| crystal | space group | case | theory | remark | result | expt. |
|---|---|---|---|---|---|---|
| BaAl2Te4 | P4/nbm, tetragonal | (100) surface plane, 2 Te termination above BaAl2 | r2SCAN+rVV10 | - | surface energy γ 0.32 J/m^2 | - |
| SrPt2Zn9 | I41/amd | - | r2SCAN meta-GGA | - | ε2^inter(0.5 eV) 127; ε2^inter(0.75 eV) 79; ε2^inter(1 eV) 50; ε2^inter(1.25 eV) 27; ε2^inter(1.5 eV) 25; ε2^inter(2 eV) 19 | - |
| YAuGa | P63/mmc, hexagonal | - | DFT-LDA | - | ΔEf -0.90 eV atom⁻¹ | - |
| In4N2PAs | Pmm2, orthorhombic | - | r2SCAN+rVV10 | doubtful: it includes the strain energy of another functional's geometry | ΔEf -0.08 eV atom⁻¹ | - |
| Nb7S12 | C2/m | - | HSE06 hybrid DFT | - | computed band gap Eg 0.00 eV | - |
| VCr2Ga | Ama2 | (100) surface, ending in half a plane of Cr over VCrGa, pattern: 2 of 2 that end so | r2SCAN meta-GGA | - | outward shift δz of outer Cr atoms with respect to mid-slab -0.05 Å | - |
| Ag(111) contact to 1L-BiOBr | - | - | r2SCAN+rVV10 | - | ideal work of separation (unrelaxed) 0.407 J/m^2; interlayer distance 2.97 Å; work function Φ of the contact 4.57 eV; E_vac(with sheet) − E_vac(without sheet) -0.192 eV | - |
| CdMnIn4Se8 | P-4, tetragonal | - | r2SCAN+rVV10 | - | average Bader volume of Cd 21.7 Å³; average Bader volume of Mn 15.6 Å³; average Bader volume of In 20.9 Å³; average Bader volume of Se 34.1 Å³ | - |
| Gd3CdAlS7 | P63, hexagonal | - | r2SCAN meta-GGA | - | θCW -5.7 K | - |
| defect spinel Zn2Ti3O8 | - | substitutional vanadium on the zinc site | r2SCAN with HSE06 band edges | further charges may be stable | number of unpaired electrons per defect of charge +3 0.00; number of unpaired electrons per defect of charge +2 1; number of unpaired electrons per defect of charge +1 2 | - |
| Hf3Zr2SSe9 | P3m1, trigonal | - | r2SCAN+rVV10 | - | lattice parameter along the a axis 3.754 Å; cell length c 30.84 Å; calculated density 6.446 g/cm^3; avg. NN distance rNN 2.661 Å | - |
| SrZnGe | P-6m2, hexagonal | - | r2SCAN meta-GGA | - | mean Bader charge on strontium atoms 1.40 e; mean Bader charge on zinc atoms -0.22 e; mean Bader charge on germanium atoms -1.18 e | - |
| La3Ta2N5Se2 | I4/mmm, tetragonal | (101) surface plane, a half-occupied layer of La termination above N | r2SCAN meta-GGA | - | outward shift δz of outer La atoms with respect to mid-slab -0.48 Å | - |
| tetragonal perovskite BaTiO3 | - | substitutional tantalum on the barium site (Ta_Ba), in the growth that favours it most | r2SCAN with HSE06 band edges | further charges may be stable; By its imaginary polar vibration the perfect crystal would distort at 0 K, and these numbers are for the undistorted form | ΔEf(q = +3) with the Fermi energy at the VBM -6.39 eV | - |
| BaRhGe3 | I4mm | (101) surface, ending in half a plane of Ba over Ge and Ge | r2SCAN meta-GGA | - | electron work function 2.45 eV | - |
| Ga4SnSe7 | Pc | - | r2SCAN+rVV10 | - | shear modulus G 18.0 GPa; elastic modulus 45.6 GPa; negative ratio of transverse to axial strain 0.27; calculated density 4.99 g/cm^3; hydrostatic bulk modulus 32.3 GPa; universal anisotropy index A^U 0.73 | density 5.009 g/cm³ (monoclinic, single crystal, X-ray density) |
| Mg2LaPd2 | I4/mmm, tetragonal | - | PET-OMat-S (machine-learned potential) | - | bulk elastic modulus 68 GPa | - |
| GdBiO2Br2 | P4mm, tetragonal | - | r2SCAN+rVV10 | - | electron mass m* in the basal (ab) plane 0.26 m_e; electron mass parallel to the c-axis 0.44 m_e | - |
| La2Pd3AuAl4 | P-4m2, tetragonal | - | r2SCAN meta-GGA | - | mean Bader charge on lanthanum atoms 1.57 e; mean Bader charge on palladium atoms -2.24 e; mean Bader charge on gold atoms -1.97 e; mean Bader charge on aluminum atoms 1.39 e | - |
| YB3O6 | I-42d | - | r2SCAN+rVV10 | - | calculated density 3.80 g/cm^3; energy above the lowest-energy combination of other phases 30 meV atom⁻¹; cohesive energy per atom 7.02 eV atom⁻¹ | - |
| C10H6CaN4O4 | I41/amd, tetragonal | - | HSE06 hybrid DFT | - | electronic part of the relative permittivity (εel) 2.63; refractive index n 1.62; Δn 0.161; optical reflectivity at photon energies below Eg 0.056; electronic dipole polarizability 22.5 Å³ per formula unit | - |
| beta-FeSO4 | - | - | PBE+U | - | lattice parameter along the a axis 8.836 Å; length of lattice vector b 6.939 Å; cell length c 4.901 Å | a = 8.704, b = 6.801, c = 4.787 Å (293 K, diffraction, on the paper's own axes) |
| RhF3 | R-3c | - | DFT (PBEsol) | - | C44 65.55 GPa; Voigt-Reuss-Hill Poisson ratio ν_VRH 0.253; longitudinal sound velocity vl (polycrystalline) 4.491 km s⁻¹; aggregate shear-wave velocity VS 2.582 km s⁻¹; θD from elastic constants 376.4 K | - |
| MgAg4Au5 | P4/mmm | - | r2SCAN meta-GGA | - | real part of the dielectric function at 633 nm -17; imaginary part of the dielectric constant at a wavelength of 633 nm 6.2 | - |
| Y6Mg23Ga | Fm-3m | - | r2SCAN meta-GGA | - | stiffness coefficient c11 63.7 GPa; stiffness coefficient c12 33.7 GPa; stiffness coefficient c44 37.6 GPa | - |
| R-3 BiI3(01-12) on P21/m ZrSe3(001) | - | - | r2SCAN+rVV10 | - | W_sep 0.191 J/m^2; shortest film–substrate distance 3.61 Å; interface dipole potential step ΔV 0.229 eV | - |
| TaNb10 | C2/m | at 15 GPa | r2SCAN meta-GGA | - | mean atomic volume 16.7 A^3/atom | - |
| CdZn2Se3 | Cc, monoclinic | at 300 K | r2SCAN+rVV10 | - | lattice contribution to the thermal conductivity parallel to a 6.2 W/(m·K); b-axis lattice thermal conductivity 5.5 W/(m·K); lattice thermal conductivity along the c axis 6.0 W/(m·K) | - |
| Na2PbBr4 | Cmmm, orthorhombic | - | MACE-MPA-0 (machine-learned potential) | - | GH 6.30 GPa; VRH Young's modulus 16.04 GPa; Voigt-Reuss-Hill Poisson ratio ν_VRH 0.272; longitudinal sound velocity vl (polycrystalline) 2.236 km s⁻¹; aggregate shear-wave velocity VS 1.251 km s⁻¹; θD from elastic constants 128.3 K | - |
| C9H18S2Te | P21, monoclinic | - | r2SCAN+rVV10 | - | stiffness coefficient c11 18.7 GPa; stiffness coefficient c12 10.2 GPa; stiffness coefficient c13 10.4 GPa; stiffness coefficient c22 13.5 GPa; stiffness coefficient c23 9.5 GPa; stiffness coefficient c33 22.5 GPa | - |
| Sc3Cu2Zn4 | C2/m, monoclinic | - | r2SCAN meta-GGA | - | ε2^inter(3 eV) 8.4; ε2^inter(5 eV) 9.8 | - |
| InTaSe2 | P-6m2, hexagonal | - | r2SCAN meta-GGA | - | average interband ε₂ between 800 and 2500 nm 18 | - |